Simulation summary

With HSE06, we obtain for Ta4CTe5 in C2/m, #12 a calculated E_g of 0.00 eV.
With HSE06, we obtain for langbeinite-type Rb2Mn2(SO4)3 a calculated E_g of 6.24 eV.
Calculations on CuFe5(PO4)6 in R3, #146 with HSE06 yield a calculated E_g of 2.12 eV.
Calculations on Ac3VN5 in I4/mcm, #140 with HSE06 yield a calculated E_g of 0.00 eV.
With r2SCAN+rVV10, we obtain for Ba2Sr2BiSbTe in I2_12_12_1, #24 a calculated E_g of 1.28 eV.
Calculations on Pd5Ag2Cu2Sn3 in Imm2, #44 (uniaxially strained by +2.4% along [001]) with WC yield a calculated E_g of 0.00 eV.
Calculations on Ba2NiRhO6 in Fm-3m, #225 with HSE06 yield a calculated E_g of 1.24 eV.
With DD-r2SCANH, we obtain for forsterite (Mg2SiO4) in Pnma, #62 a calculated E_g of 8.98 eV. When it is measured, the band gap is 8.4 eV (forsterite, single crystal).
Calculations on MoNb4N5 in P-6m2, #187 with LDA (VWN) yield a calculated E_g of 0.00 eV.
Calculations on TiNbMoCu in F-43m, #216 (under biaxial strain of -0.5% in the (001) plane) with TM yield a calculated E_g of 0.00 eV.
With HSE06, we obtain for SnReO4Cl in Pmn21 a calculated E_g of 3.61 eV.
With HSE06, we obtain for BaAgBiS3 in P21/m a calculated E_g of 1.94 eV.
Calculations on CrB2 in R-3m with r2SCAN yield a calculated E_g of 0.00 eV. As measured, CrB2 (P6/mmm) has a band gap of 0 eV (a metal, no gap).
With LDA, we obtain for Nb3V3C2N4 in P3m1, #156 a calculated E_g of 0.00 eV.
With r2SCAN, we obtain for Cd2Sn2HgTe5 in P1 a calculated E_g of 0.00 eV.
Calculations on Sc3SbTe2 in C2/c, #15 with HSE06 yield a calculated E_g of 0.00 eV.
Calculations on Na4FeU3N8 in C2/m, #12 with r2SCAN yield a calculated E_g of 0.28 eV.
With HSE06, we obtain for C8H16N4S2 in C2/c, #15 a calculated E_g of 2.65 eV.
With PBEsol, we obtain for Y2WMoGe2C in Cm, #8 a calculated E_g of 0.00 eV.
Calculations on Cu4Ag2PdIn3Sn2 in Pm, #6 ([001] axis strained by +3%, remaining dimensions unchanged) with r2SCAN yield a calculated E_g of 0.00 eV.
With HSE06, we obtain for CuBS2 in I-42d, #122 a calculated E_g of 2.79 eV. Experiment gives CuBS2 (I-42d) an optical gap of 3.61 eV (at an unstated temperature, by diffuse reflectance, on a powder).
Calculations on NiAs-type AlP (at 4 GPa) with PBEsol yield a calculated E_g of 0.00 eV. In the lab, AlP (F-43m) at ambient pressure shows a band gap of 2.49 eV.
With HISS+SOC, we obtain for Ba2SrCa3Mg6 in C2/m, #12 a calculated E_g of 0.00 eV.
With HSE06, we obtain for NaAgMgBr4 in Imma, #74 a calculated E_g of 3.90 eV.